First-principles data

Q: What does isotropic Eliashberg theory in r2SCAN give for Mg2AgB3 (P-3m1, no. 164)?
A: The r2SCAN-based critical temperature within the isotropic Migdal–Eliashberg formalism is 3.4 K.

Task: estimate the r2SCAN+rVV10 result for a Sr2AuSb(111) slab (Fm-3m, no. 225) (remark: may be polar).
Answer: E_surf 0.74 J m⁻²

Q: What does r²SCAN give for a Fe2CoNi3(010) slab (Cmmm, no. 65) (20.9 Å thin film)?
A: The E_surf is 2.58 J m⁻².

Q: What does r²SCAN give for Na2ReO3 (P6_3/mcm, no. 193)?
A: The rms thermal displacement of Na atoms parallel to c at 298 K is 0.106 Å, the 298 K rms displacement ⟨u_⊥c²⟩^(1/2) of sodium atoms is 0.110 Å, the rms thermal displacement of Re atoms parallel to c at 298 K is 0.069 Å, the 298 K rms displacement ⟨u_⊥c²⟩^(1/2) of rhenium atoms is 0.074 Å, the rms thermal displacement of O atoms parallel to c at 298 K is 0.104 Å and the 298 K rms displacement ⟨u_⊥c²⟩^(1/2) of oxygen atoms is 0.095 Å.

Q: What does r2SCAN+rVV10 give for ZnSb2F8 (C2/m, no. 12)?
A: The nearest-neighbour Sb–F distance is 1.99 Å and the nearest-neighbour Zn–F distance is 2.01 Å.

Task: estimate the r²SCAN result for Sr3Ag2Fe2O5Se2 (I4/mmm).
Answer: magnetic moment 0.00 μB per atom

Q: What does r2SCAN+rVV10 give for 58.3SiO2-37.5MgO-4.2Al2O3 glass (mol%) (remark: a learned potential made the glass)?
A: The minimum thermal conductivity at 300 K (Cahill-Pohl model) is 1.2 W/m-K, the glass-limit thermal conductivity from Cahill's formula for T ≫ ΘD is 1.4 W/m-K, the longitudinal sound velocity is 6.41 km s⁻¹ and the shear wave velocity is 3.59 km s⁻¹.

Q: What does r²SCAN give for Sr2AuBiO6 (C2/m, no. 12) (ε_biax = +0.8% in the (010) plane)?
A: The strain energy is 0.924 meV atom⁻¹ and the mean in-plane stress σ∥ (positive = tensile) is 1.220 GPa.

Q: What does r²SCAN give for BaPd3Ge (Imma, no. 74)?
A: The intrinsic London penetration depth is 67 nm, the r2SCAN superconducting coherence length in the clean limit, including any spin-orbit correction is 1464 nm, the λ⟨ω²⟩ (r2SCAN, with any SOC correction) is 71 meV² and the logarithmic average phonon frequency ω_log in r2SCAN, including any spin-orbit correction is 9.8 meV.

Q: What does r²SCAN give for Ba2YbAg5S6 (C2/m)?
A: The centre of gravity of the occupied Yb 4f states with respect to the Fermi energy is -1.36 eV, the electron occupation of the 3p subshell per sulfur atom is 5.1 and the centre of gravity of the occupied S 3p states with respect to the Fermi energy is -2.46 eV.

Q: What does r²SCAN give for MnFeCoGe (F-43m)?
A: The site-resolved magnetic moment (Mn) is 3.01 μB, the site-resolved magnetic moment (Fe) is 2.71 μB, the site-resolved magnetic moment (Co) is 1.57 μB and the site-resolved magnetic moment (Ge) is -0.05 μB.
As measured, it has an ordered moment of 1.95 μB (polycrystal, for Mn, 295 K, XMCD sum rules) and an ordered moment of 0.82 μB (polycrystal, for Co, 295 K, XMCD sum rules).

Q: What does r²SCAN give for Th3As5S (Pmmn, no. 59)?
A: The density is 8.49 g/cm³, the energy relative to competing phases is 108 meV atom⁻¹, the energy of cohesion is 5.23 eV per atom and the Fermi-level density of states is 0.29 per eV per atom.

Task: estimate the PET-OMat-S (machine-learned potential) result for HfWO4 (P4/nmm, no. 129) (ε_biax = +2% in the (001) plane).
Answer: average volume per atom 11.2 A^3/atom

Task: estimate the r²SCAN result for Y3ReB7 (Cmcm, no. 63).
Answer: interband contribution to ε2 at 3 eV 12 and interband contribution to ε2 at 5 eV 9.2

Q: What does r²SCAN give for YSnF7 (P2_1, no. 4)?
A: The static dielectric constant κ is 6.3.

Q: What does HSE06 give for a complex of an yttrium substitutional on hafnium and an yttrium substitutional on hafnium (Y_Hf–Y_Hf) in ordered Hf0.5Zr0.5O2 (Pc, no. 7) (ordered alloy structure)?
A: The pairing energy for Y_Hf^{0} + Y_Hf^{0} ⇌ (Y_Hf-Y_Hf)^{0} (energy released on pairing) is 0.18 eV and the pairing energy for Y_Hf^{1-} + Y_Hf^{1-} ⇌ (Y_Hf-Y_Hf)^{2-} (energy released on pairing) is -0.18 eV.